At the r²SCAN+D3(BJ) level, C10H8N2S2 (space group P21/c) shows a V/N of 10.6 Å³ per atom. Measurements on C10H8N2S2 (P21/c) find a volume of 10.94 Å³/atom (153 K, diffraction). At the LAK level, full-Heusler VRu<sub>2</sub>Si shows a V/N of 13.2 Å³ per atom. At the r²SCAN+U level, HfNpBa<sub>2</sub>O<sub>6</sub> (space group No. 12) shows a V/N of 15.8 Å³ per atom. According to BEEF-vdW, fluorite-type praseodymium dihydride has a V/N of 14.4 Å³ per atom. In the lab, it shows a volume of 13.99 Å³/atom (diffraction). At the DFT (r2SCAN) level, Ca<sub>2</sub>MnO<sub>4</sub> (dicalcium manganate) (space group No. 139) shows a V/N of 11.5 Å³ per atom. According to DFT (r2SCAN), Pd2AuAl2 (space group P4/mbm) has a V/N of 15.2 Å³ per atom. At the r²SCAN+rVV10 level, C5H8N4O2 (space group Pca21) shows a V/N of 8.9 Å³ per atom. Experimentally, C5H8N4O2 (Pca21) has a volume of 9.38 Å³/atom (100 K, diffraction). According to hybrid DFT (HSE06), HfTi2Ga (space group P4/mmm) has a V/N of 17.3 Å³ per atom. At the DFT (PBEsol) level, GaInCdSe<sub>2</sub>Te<sub>2</sub> (space group No. 5) (-1.2% uniaxial strain along [001]) shows a V/N of 30.1 Å³ per atom. According to r²SCAN+rVV10, AuCs<sub>6</sub>H<sub>3</sub>F<sub>2</sub> (space group No. 12) has a V/N of 31.6 Å³ per atom. According to PET-MAD-S 1.6 (machine-learned potential), MoPd7 (space group I4/mmm) (-2.25% biaxial strain in the (100) plane) has a V/N of 14.6 Å³ per atom. According to DFT (r2SCAN), ErHo<sub>2</sub>Li<sub>3</sub>Se<sub>6</sub> (space group No. 12) has a V/N of 22.8 Å³ per atom. At the DFT (r2SCAN) level, VLiNa<sub>2</sub>O<sub>4</sub> (space group No. 31) shows a V/N of 13.2 Å³ per atom. At the PET-OMat-S (machine-learned potential) level, In<sub>5</sub>AlZr<sub>12</sub>N<sub>6</sub> (space group No. 189) shows a V/N of 17.5 Å³ per atom. According to DFT (r2SCAN), Sn<sub>7</sub>Co<sub>16</sub>Fe<sub>7</sub>LiP (space group No. 216) has a V/N of 12.9 Å³ per atom. At the MACE-MPA-0 (machine-learned potential) level, Ba2Sr2AsSbI2 (space group P2/m) shows a V/N of 41.9 Å³ per atom. According to hybrid DFT (HSE06), ordered Ga<sub>0.5</sub>Al<sub>0.5</sub>Sb (space group No. 115) has a V/N of 29.1 Å³ per atom. At the DFT (r2SCAN) level, FeGaSn (space group Fddd) shows a V/N of 18.0 Å³ per atom. At the DFT (r2SCAN) level, Sn<sub>2</sub>In<sub>5</sub>ZnO<sub>12</sub> (space group No. 24) shows a V/N of 12.9 Å³ per atom. According to r²SCAN+U, ZrNiZnO<sub>5</sub> (space group No. 19) has a V/N of 10.5 Å³ per atom. According to r²SCAN+D3(BJ), GaYI (space group No. 164) has a V/N of 28.6 Å³ per atom. At the DFT (PBEsol) level, ordered CdS<sub>0.25</sub>Se<sub>0.75</sub> (space group No. 160) shows a V/N of 27.2 Å³ per atom. According to DFT (r2SCAN), BeAl2SiN4 (space group I-4) has a V/N of 9.4 Å³ per atom. According to PET-OMat-S (machine-learned potential), Al<sub>2</sub>GaScN<sub>4</sub> (space group No. 6) (-1% biaxial strain in the (100) plane) has a V/N of 11.7 Å³ per atom. At the r²SCAN+rVV10 level, Mn<sub>8</sub>Ge (space group No. 69) shows a V/N of 13.8 Å³ per atom. According to DFT (PBEsol), ZrHfN (space group No. 10) has a V/N of 15.6 Å³ per atom. At the r²SCAN0 level, HfLa<sub>2</sub>MgO<sub>6</sub> (space group No. 148) shows a V/N of 12.8 Å³ per atom. At the DFT (PBEsol) level, Sr<sub>2</sub>C<sub>3</sub> (space group No. 58) shows a V/N of 19.5 Å³ per atom. At the DFT (r2SCAN) level, Cs2PuB2O7 (space group C2/c) shows a V/N of 17.4 Å³ per atom. According to PET-OMat-S (machine-learned potential), Au<sub>2</sub>Cr (space group No. 62) (at 3 GPa) has a V/N of 16.7 Å³ per atom. At the r²SCAN+rVV10 level, TiMnTe<sub>3</sub> (space group No. 148) shows a V/N of 26.3 Å³ per atom. At the DFT (PBEsol) level, HfCsI<sub>3</sub> (space group No. 194) shows a V/N of 37.4 Å³ per atom.